{"formula": "orthorhombic Y2RhSn4", "sg": "No. 38", "xc": "r²SCAN", "volume [Å³ per atom]": 25}
{"formula": "Y2Ag2Al3", "sg": "C2/m", "xc": "r²SCAN", "volume [Å³ per atom]": 20}
{"formula": "Zn2Sn2Se3Te", "sg": "Cm", "xc": "HSE", "remark": "doubtful: it relaxed to a cell whose proportions differ from the given one's by over 8%", "volume [Å³ per atom]": 30}
{"formula": "CdHg2Zn3Se6", "sg": "P3m1", "xc": "PET-MAD-S 1.6+D3(BJ) (machine-learned potential)", "volume [Å³ per atom]": 26}
{"formula": "monoclinic CaGeTeSe", "sg": "No. 10", "xc": "GGA-PBEsol", "volume [Å³ per atom]": 26}
{"formula": "tetragonal Nb9Pt4Ga", "sg": "No. 140", "xc": "r²SCAN", "volume [Å³ per atom]": 17}
{"formula": "hexagonal Zn2In2S5", "sg": "No. 186", "xc": "r²SCAN+rVV10", "volume [Å³ per atom]": 22, "expt.": "Zn2In2S5 (R3m): volume 22.00 Å³/atom (diffraction)"}
{"formula": "monoclinic Ti8Mo2Fe", "sg": "No. 12", "xc": "r²SCAN", "volume [Å³ per atom]": 16}
{"formula": "trigonal NbSnPtS6", "sg": "No. 156", "case": "at a pressure of 2 GPa", "xc": "LDA", "volume [Å³ per atom]": 18}
{"formula": "tetragonal ScKr2F7", "sg": "No. 99", "xc": "r²SCAN", "volume [Å³ per atom]": 17}
{"formula": "tetragonal GeSnTe2", "sg": "No. 123", "xc": "GGA-PBEsol", "volume [Å³ per atom]": 29}
{"formula": "monoclinic Co2Zr2TaN5", "sg": "No. 8", "xc": "r²SCAN+rVV10", "volume [Å³ per atom]": 11}
{"formula": "Ba2Cu2HfSe5", "sg": "C2/m", "xc": "GGA-PBEsol", "volume [Å³ per atom]": 24}
{"formula": "rhombohedral GeOs4Te7", "sg": "No. 146", "xc": "r²SCAN", "volume [Å³ per atom]": 22}
{"formula": "monoclinic K3TiBr7", "sg": "No. 8", "xc": "r²SCAN+rVV10", "volume [Å³ per atom]": 33}
{"formula": "cubic CsMnCl3", "xc": "GGA-PBEsol", "volume [Å³ per atom]": 25, "expt.": "CsMnCl3 (R3m): volume 28.11 Å³/atom (diffraction)"}
{"formula": "cubic Mn6Ga2C", "sg": "No. 225", "xc": "r²SCAN", "volume [Å³ per atom]": 13}
{"formula": "monoclinic MgAg2MnO4", "sg": "No. 10", "case": "(001) plane strained biaxially by -2.25%", "xc": "HSE", "volume [Å³ per atom]": 11}
{"formula": "hexagonal Ba3SbBO3", "sg": "No. 194", "xc": "r²SCAN+rVV10", "volume [Å³ per atom]": 24}
{"formula": "eta-UO3", "xc": "HSE", "volume [Å³ per atom]": 14, "expt.": "UO3 (Pm-3m): volume 17.82 Å³/atom (diffraction)"}
{"formula": "trigonal MgAg3Ga7", "sg": "No. 156", "xc": "r²SCAN", "volume [Å³ per atom]": 18}
{"formula": "tetragonal Sr4Au3Sb", "sg": "No. 139", "case": "(001) plane strained biaxially by -2%", "xc": "GGA-PBEsol", "volume [Å³ per atom]": 27}
{"formula": "NiAs-type MgTe", "case": "(0001) plane strained biaxially by +1.5%", "xc": "GGA-PBEsol", "volume [Å³ per atom]": 26, "expt.": "unstrained MgTe (P63mc): volume 33.00 Å³/atom (diffraction)"}
{"formula": "YbRu2Si2", "sg": "I4/mmm", "xc": "r²SCAN", "volume [Å³ per atom]": 17}
{"formula": "monoclinic Zr2CoNiSi2", "sg": "No. 12", "case": "ε_[100] = -1.5%, uniaxial", "xc": "HSE", "volume [Å³ per atom]": 14}
{"formula": "herbertsmithite (Cu3Zn(OH)6Cl2)", "xc": "r²SCAN+U", "volume [Å³ per atom]": 11, "expt.": "volume 10.49 Å³/atom (150 K, diffraction)"}
{"formula": "orthorhombic YLu2Sc3Pd6", "sg": "No. 71", "xc": "HSE", "volume [Å³ per atom]": 19}
{"formula": "monoclinic TaOI2Cl", "sg": "No. 12", "xc": "r²SCAN+rVV10", "volume [Å³ per atom]": 28}
{"formula": "monoclinic CaMnAlF7", "sg": "No. 10", "xc": "r²SCAN+U", "volume [Å³ per atom]": 15}
{"formula": "rhombohedral CmIrH6", "sg": "No. 166", "xc": "r²SCAN", "volume [Å³ per atom]": 9}
{"formula": "ε-TiO", "xc": "PET-OMat-S (machine-learned potential)", "volume [Å³ per atom]": 10, "expt.": "TiO (Fm-3m): volume 9.11 Å³/atom (diffraction)"}
{"formula": "HfTa2Te6", "sg": "C2/m", "xc": "rev-vdW-DF2", "volume [Å³ per atom]": 28}